Simulation summary

We ran r2SCAN on tetragonal Cs5F11Ni2Rb2 [I4mm] and found that its calculated smallest direct band-gap energy Eg,dir is 3.17 eV.
We ran PBEsol with the coupling to phonons on YGaI [P-3m1] and found that its linear specific heat coefficient is 2.46 mJ/(mol K²).
We ran MS2 on tetragonal ordered Ge0.25Si0.75 [P-4m2] and found that its average volume per atom is 20.7 Å^3/atom.
When tetragonal Al2BeS4 [I-4] is calculated with r2SCAN+rVV10, the average volume per atom is 18.9 Å^3/atom.
When RbCuSe [I41/amd] is calculated with r2SCAN+rVV10, the average volume per atom is 31.6 Å^3/atom.
When Be [P63/mmc] (+0.75% biaxial strain in the (10-10) plane) is calculated with PBEsol, the electrical resistivity at 300 K is 3.7 μΩ cm. As measured, unstrained Be (α hcp, P63/mmc) has a resistivity of 4 μΩ cm (293 K).
We ran the study of a defect (r2SCAN+rVV10, against HSE06's band edges) on interstitial H in CdBrCl [Pna21] and found that its formation energy of the defect with the Fermi level at mid-gap, under growth conditions that favour it is 0.71 eV.
We ran PBE on hexagonal S2SbTa [P-6m2] and found that its average volume per atom is 21.1 Å^3/atom.
We ran an independent-particle absorption spectrum (r2SCAN, shifted to G0W0's gap) on CaY2GeCl4 [P-3m1] (gap: G0W0, wavelength: 1064, thickness: 500) and found that its calculated offset of the absorption edge above Eg is 0.46 eV, its variation of the optical absorption onset with polarisation is 0.71 eV, its absorption coefficient at 1064 nm is 0.00 per μm, its theoretical maximum solar cell efficiency for a film 500 nm thick is 19.3 %, its RI at 1064 nm is 3.03 and its optical anisotropy Δn (1064 nm) is 1.074.
When rhombohedral CsSe2Y [R-3m] is calculated with r2SCAN+rVV10, the formation energy is -2.04 eV atom⁻¹.
We ran PBE on tetragonal BCa3N3 [P4/mmm] and found that its average volume per atom is 14.9 Å^3/atom. As measured, it has a volume of 14.78 Å³/atom (diffraction).
We ran HSE06 on tetragonal BrLuO [P4/nmm] and found that its formation energy is -3.01 eV atom⁻¹.